Calculated properties

At the r2SCAN+rVV10 with HSE06 band edges level, a film of hexagonal TaB2(0001) on 6H SiC(0001)B (remark: this method failed a lab check: a barrier's change between two metals on one substrate) shows an n-type barrier height of 0.61 eV and a p-type barrier height of 2.31 eV.
According to hybrid DFT (HSE06), SrCaCoN2 (#12) has a theoretical minimum direct band gap of 1.98 eV.
At the r2SCAN+rVV10 level, cubic AlAs(110)/tetragonal CdSnP2(110) shows an interfacial work of separation of 1.81 J/m2, a shortest interatomic distance across the interface of 2.34 Å and an interface dipole of 0.0145 eV.
According to DFT (r2SCAN), Pd2Cu (#194) has a Pd 4d partial density of states at the Fermi level per eV per Pd atom of 1.29 and a Cu 3d partial density of states at the Fermi level per eV per Cu atom of 0.60.
According to DFT (r2SCAN), a dilute Mn solute in WC-type MoN (P-6m2) (remark: it replaces Mo) has an enthalpy of dissolution per solute atom at saturation of -0.48 eV, a solute misfit volume of -0.8 Å³ per solute atom and a solute magnetic moment of 3.6 μ_B.
According to DFT (r2SCAN), SrAg6Zn2 (P4/mmm) has a modulus of rigidity of 24.9 GPa, a Young's modulus of 67.0 GPa, a lateral contraction ratio ν of 0.35, a theoretical density of 8.23 g/cc, a K of 71.3 GPa and a universal anisotropic index of 1.4.
At the DFT (r2SCAN) level, Y3RhPt2Sn3 (#189) shows an Y-site Vzz of 2.60 ×10²¹ V/m², an Y-site field-gradient asymmetry parameter of 0.33, a Rh-site Vzz of 7.01 ×10²¹ V/m², a Rh-site field-gradient asymmetry parameter of 0.00, a Sn-site Vzz of 4.84 ×10²¹ V/m² and a Sn-site field-gradient asymmetry parameter of 0.30.
According to DFT (r2SCAN), ordered Zr0.5Ti0.5Sb0.5As0.5 (#164) has a bulk resistivity times mean free path along the axis where the product is largest of 49.7 ×10⁻¹⁶ Ω m².
At the hybrid DFT (HSE06) level, BaSrSiO4 (P21/m) shows a theoretical minimum direct band gap of 6.57 eV.
According to r2SCAN+rVV10, a-(SnO2)0.77(ZnO)0.13(WO3)0.1 (remark: a learned potential made the glass; this method failed its lab check; its conductivities tend to be low) has an Allen–Feldman κ at 600 K of 0.833 W/(m K).
At the DFT (r2SCAN) level, Bi2Sn2O7 (Cc) shows a B/G ratio of 1.92, a compressional wave velocity of 4.91 km s⁻¹, a transverse acoustic velocity of 2.72 km s⁻¹, a vm of 3.03 km s⁻¹, a Debye temperature of 374 K and a minimum lattice thermal conductivity κ_min of 0.99 W/(m K).
According to G0W0@r2SCAN, KPbO3 (Pm-3m) has a band narrowing at EF from r2SCAN to G0W0 of 15 %, a G0W0 occupied bandwidth (r2SCAN starting point) of 9.99 eV and a quasiparticle residue ZF at the Fermi surface in G₀W₀ starting from r2SCAN of 0.46.
At the DFT (r2SCAN) level, La3Ga5SnO14 (P321) shows a Raman shift of the strongest line of 567 1/cm, an area % of the strongest Raman peak of 11, a scattering efficiency of the strongest Raman line of 37 ×10⁻⁹ per cm per sr, a sum of the scattering efficiencies of all Raman lines of 340 ×10⁻⁹ per cm per sr and an average electronic permittivity εel of 3.80.
At the r2SCAN+rVV10 level, ZnGeSe2 (#156) shows a dNN(Zn–Se) of 2.44 Å and a dNN(Ge–Se) of 2.63 Å.
At the DFT (r2SCAN) level, Pt2InGe (#59) shows a modulus of the germanium nuclear quadrupole coupling e²Qq/h of 12.9 MHz and a highest nuclear quadrupole resonance frequency of germanium of 2.15 MHz.
At the DFT (r2SCAN) level, Ce2Ac2O7 (Fd-3m) shows a frequency of the highest phonon mode of 630 1/cm, a first moment of the normalized phonon density of states of 258 1/cm, a Debye temperature from the mean lattice vibrational frequency of 495 K, a largest phonon DOS gap of 87 1/cm, a ZPE of 48.0 meV atom⁻¹ and a cv at 298 K of 0.278 J g⁻¹ K⁻¹.
According to r2SCAN with HSE06 band edges, Sn deposited on InGaP2(110) (remark: this method failed a lab check: a barrier's change between two contacts on one III–V crystal; this method failed a lab check: a barrier's change between two nitrides or other such compounds on Si or Ge) has an n-type barrier height of 0.87 eV and a p-type barrier height of 0.86 eV.
According to DFT (r2SCAN), MgBeSi2As4 (I-4) (remark: signs depend on the cell's orientation) has a second-order non-linear optical coefficient d14 of -48.0 pm/V and a second-order non-linear optical coefficient d31 of 9.79 pm/V.
At the hybrid DFT (HSE06) level, Cr on Sb's site in Ag3SbSe4 (Pmn21) shows a trap level Et − Ev (0/-) of 0.32 eV and a trap depth Ec − Et (0/-) of 0.56 eV.
According to r2SCAN+rVV10, hexagonal TiSe(10-10)/cubic BaF2(110) (remark: this method failed a lab check: work of separation) has an interfacial work of separation of 0.20 J/m2.
At the r2SCAN+rVV10 level, Na4Sc3VTe8 (#166) shows a saturation magnetisation μ_0M_s of 0.053 T and a spin polarization at the Fermi level of 61 %.
At the DFT (r2SCAN) level, La3Pd4Ge2Si2 (#71) shows an imaginary part of the dielectric constant due to interband transitions at 0.5 eV of 72, an imaginary part of the dielectric constant due to interband transitions at 0.75 eV of 45, an imaginary part of the dielectric constant due to interband transitions at 1 eV of 27, an imaginary part of the dielectric constant due to interband transitions at 1.25 eV of 19, an imaginary part of the dielectric constant due to interband transitions at 1.5 eV of 15 and an imaginary part of the dielectric constant due to interband transitions at 2 eV of 8.5.
According to DFT (r2SCAN), Ca2Mg5Si8O22F2 (#12) has a Ca-site Vzz of 4.53 ×10²¹ V/m², a Ca-site field-gradient asymmetry parameter of 0.93, a modulus of the calcium nuclear quadrupole coupling e²Qq/h of 4.47 MHz, a highest nuclear quadrupole resonance frequency of calcium of 0.868 MHz, a F-site Vzz of -2.49 ×10²¹ V/m² and a F-site field-gradient asymmetry parameter of 0.18.
According to hybrid DFT (HSE06), Mg on Lu's site in LuNbO4 (P2/c) has a trap level Et − Ev (3+/-) of 0.80 eV and a trap depth Ec − Et (3+/-) of 4.18 eV.
At the r2SCAN+rVV10 shifted to the HSE06 gap level, CsPaSe2Cl (#11) shows a refractive index (589 nm, 13° from c) of 1.98, a RI at 589 nm (vibration direction 25° from a) of 2.11 and a refractive index n along [010] at λ = 589 nm of 2.25.
At the hybrid DFT (HSE06) level, a (10-10) slab of SrScSi4N7 (#186) (N termination above SrSi (out of SrScSi), 2 N, Sc (out of SrScSi), 2 Si, 2 N and Si2N3, from the bulk band edges) shows an E_vac − E_VBM of 4.9 eV.
According to r2SCAN+SOC, FeAl (#74) (at 2 GPa) has a density of states within about 0.2 eV of the Fermi energy of 0.553 states/eV per atom, a maximum local spin moment of 2.349 μ_B and a largest absolute orbital contribution to an atom's magnetic moment of 0.053 μ_B. When FeAl (Pm-3m) at ambient pressure is measured, the ordered moment is 0 μB (for Fe).
According to r2SCAN+rVV10, a (011) slab of MnF5 (#4) (F termination above F and F, from the bulk band edges) (remark: The electron affinity lies outside the usual range, so it may be wrong) has an E_vac − E_VBM of 9.6 eV.
At the DFT (r2SCAN) level, Ta2V3Mo3 (#71) shows a bulk resistivity times mean free path along the axis where the product is largest of 8.61 ×10⁻¹⁶ Ω m².
At the DFT (r2SCAN) level, Ba2Y2CuPtO8 (Pnma) shows a vibrational free energy F_vib at T = 50 K of 54 meV atom⁻¹, a vibrational free energy F_vib at T = 100 K of 52 meV atom⁻¹, a vibrational free energy F_vib at T = 200 K of 40 meV atom⁻¹, a vibrational free energy F_vib at T = 298 K of 19 meV atom⁻¹, a vibrational free energy F_vib at T = 600 K of -81 meV atom⁻¹ and a vibrational free energy F_vib at T = 1000 K of -272 meV atom⁻¹.
At the r2SCAN+U level, Ac2CuMnO6 (C2/m) shows a magnetization M of 0.0 μ_B/atom.
At the DFT (r2SCAN) level, MgZn2BeO4 (I-42m) shows an electron Fröhlich coupling constant of 1.15, an electron polaron stabilization energy of 98 meV, an electron polaron effective mass of 0.40 m_0, a Fröhlich coupling constant α for holes of 2.64, an Eb (hole polaron) of 229 meV and a hole effective mass including the polaron correction of 3.7 m_0.